compound; symmetry; system; measured; functional; remark; mean atomic volume [A^3/atom]
Cu₂Au₅; C2/c, #15; -; -; DFT (PBEsol); -; 15.5
MnCuTl₂Cl₆; I4/m, #87; -; -; r2SCAN+U; -; 24.4
Hf₂₃PtN₁₂; Pmm2, #25; non-spin-polarized; -; DFT (r2SCAN); -; 15.3
RuW₃; Pm3̄n, #223; -; -; DFT (r2SCAN); -; 15.4
C4H10BN3; P21/c; -; volume = 9.30 Å³/atom (203 K, diffraction); r2SCAN+rVV10; -; 8.4
BaGeP₂; C2/c, #15; -; -; r2SCAN+rVV10; -; 25.7
CuAl₃Co₆W₂; I4mm, #107; -; -; HSE12s; -; 11.5
PbTl₉Au₁₉PdSb₄P₁₆; Pm, #6; -; -; DFT (r2SCAN); -; 23.4
ReSTe; F4̄3m, #216; -; volume = 21.19 Å³/atom (diffraction); WC; -; 21.2
BiPOS₂; P4/nmm, #129; 1 GPa; -; SevenNet-0+D3(BJ) (machine-learned potential); -; 18.5
Sn₃SeTe₂; I4/mmm, #139; 3 GPa; -; BEEF-vdW; -; 30.3
AlLiH₂; Cmcm, #63; -; -; PET-OMat-S (machine-learned potential); doubtful: it relaxed to a cell whose proportions differ from the given one's by over 8%; 13.3